Within rVV10, CH3Cl (P2_1/c) (4 GPa) is found to have a lowest optical phonon frequency at Γ (imaginary shown as negative) of 66.45 cm-1. Na2ZnGeO4 (Pc) was studied in r2SCAN meta-GGA (remark: signs depend on the cell's orientation), where its r51 Pockels coefficient equals 0.11 pm/V, its r23 Pockels coefficient equals -0.09 pm/V, its r33 Pockels coefficient equals -0.03 pm/V and its r21 Pockels coefficient equals 0.01 pm/V. the sodium beryllium arsenide NaBeAs (P4/nmm) was studied in PBEsol+D3(BJ), where its formation enthalpy equals -0.40 eV per atom. the aluminum vanadium oxide Al2VO5 (Cmcm) (bands: r2scan, kelvin: 600) was studied in r2SCAN+DMFT on the frontier bands at 600 K, paramagnetic, where its band gap in the paramagnetic state (frontier-band DMFT) equals 3.1 eV and its long-lived local moment along one axis from paramagnetic DMFT on the frontier bands equals 1 μB. Within r2SCAN meta-GGA, Y2AuSi3 (Fmmm) is found to have a L* of 77, an a* (CIELAB colour) of -1, a yellowness (b*) of 5 and a chroma C* of 5. the sodium lithium protactinium selenide NaLi4Pa3Se8 (R-3m) was studied in r2SCAN meta-GGA, where its local magnetic moment on Pa equals 1.11 μB. La2CoPt3As4 (P-4m2) was studied in r2SCAN meta-GGA (remark: metallic, and in good metals electrons carry most of the heat), where its Pugh ratio (K/G) equals 2.56, its longitudinal wave velocity equals 4.30 km s⁻¹, its speed of sound (transverse waves) equals 2.18 km s⁻¹, its average speed of sound equals 2.44 km s⁻¹, its Debye temperature (ΘD) equals 271 K and its κph,min equals 0.67 W/m·K. Within r2SCAN meta-GGA, the lanthanum niobium oxide LaNbO4 (F-43m) is found to have a lowest optical phonon frequency at Γ (imaginary shown as negative) of 43.02 cm-1, a relative permittivity εr (electronic contribution, averaged over directions) of 2.253, a directionally averaged long-wavelength refractive index of 1.501 and a ne − no of 0.000. Measurements on LaNbO4 (fergusonite, C2/c) find a refractive index of 2.077 (single crystal, least principal value). Within r2SCAN meta-GGA, the W-Rh-Pt compound WRh6Pt (C2/m) is found to have a bare Drude plasma energy of 4.96 eV, a smallest principal Drude plasma energy ħω_p of 4.72 eV, a ħω of the lowest plasmon of 9.41 eV, a Q_LSP (−ε′/ε″) at 633 nm of 0.60, a solar absorptivity of the opaque material of 23 % and a VLT (10 nm film) of 10 %. Within r2SCAN meta-GGA, the lanthanum tantalum oxide LaTaO4 (Pbcm) (remark: no self-trapped carrier was found) is found to have a self-trapping energy of the electron polaron of 0.00 eV. Si0.95Sc0.05O1.975 glass was studied in r2SCAN meta-GGA (remark: a learned potential made the glass), where its formation energy equals -2.955 eV per atom. the Ce-Pu-Co compound CePu4Co3 (P4/mbm) was studied in r2SCAN meta-GGA, where its electronic DOS at the Fermi energy equals 1.11 per eV per atom. Within r2SCAN meta-GGA, the Mn-Cu compound Mn3Cu5 (P2/m) (using the Mn3Pd5 cell parameters) is found to have a magnetic moment of 0.00 μB per atom. Within HSE06 hybrid DFT, the magnesium zinc oxide MgZn2O3 (I-4m2) (biaxial ε∥ = -1%, (001) plane) is found to have a calculated energy gap of 3.16 eV. In experiments on MgZn2O3 (alloy, P63mc), the band gap is 3.99 eV (film, optical transmission). Within BEEF-vdW, with its ensemble's spread, cubic Laves phase YFe2 is found to have a formation enthalpy of -0.08 eV per atom. Within r2SCAN meta-GGA, the calcium indium aluminum sulfide Ca2InAlS5 (Cmc2_1) is found to have an αe of 2.28, a binding energy of the electron polaron of 80 meV, an electron-polaron mass m_pol of 1.3 m_e, an αh of 3.33, a hole polaron stabilization energy of 120 meV and a mean LO phonon frequency ωLO of 34 meV. ZnAu2(CN)8·8H2O (P-1) was studied in r2SCAN+rVV10, where its main component Vzz of the EFG tensor at Zn equals 1.83 ×10²¹ V/m², its electric field gradient asymmetry η at the zinc nucleus equals 0.88, its Zn NQCC (absolute value) equals 5.39 MHz and its highest zero-field quadrupole resonance frequency of the Zn nuclei equals 1.45 MHz. the palladium tin telluride Pd4SnTe (Cmcm) was studied in r2SCAN meta-GGA, where its 4d-projected electron count per Pd site in the occupied bands equals 9.4, its normalized first moment of the occupied Pd 4d projected density of states about EF equals -3.00 eV, its 5s-projected electron count per Sn site in the occupied bands equals 1.4, its normalized first moment of the occupied Sn 5s projected density of states about EF equals -8.24 eV, its 5p-projected electron count per Sn site in the occupied bands equals 2.5 and its normalized first moment of the occupied Sn 5p projected density of states about EF equals -4.17 eV. Within r2SCAN with HSE06 band edges, Ta3Si on amorphous ZrO2 (remark: a learned potential made the glass; doubtful) is found to have a φBp of 3.87 eV. the Cu-Hg-Al compound Cu5Hg2Al (I4/mmm) was studied in HSE06 hybrid DFT, where its volume equals 14.5 A^3/atom. Within r2SCAN meta-GGA, Ca5SeS4 (C2/m) is found to have a r2SCAN band gap without spin-orbit coupling of 2.66 eV. Within r2SCAN+U, CsFePO4·6H2O (P1) is found to have a main component Vzz of the EFG tensor at Cs of -2.02 ×10²¹ V/m², an electric field gradient asymmetry η at the cesium nucleus of 0.27, a Cs NQCC (absolute value) of 0.167 MHz, a highest zero-field quadrupole resonance frequency of the Cs nuclei of 0.036 MHz, a main component Vzz of the EFG tensor at Fe of 20.2 ×10²¹ V/m² and an electric field gradient asymmetry η at the iron nucleus of 0.05. the barium palladium arsenide BaPd4As2 (Cmmm) was studied in r2SCAN meta-GGA, where its interband ε2 averaged over 800–2500 nm equals 19. The (0 1 1) surface plane of manganese selenide Mn3Se4 (P-1) (top layer Se, then Mn) was studied in r2SCAN meta-GGA, where its surface energy γ equals 0.40 J/m².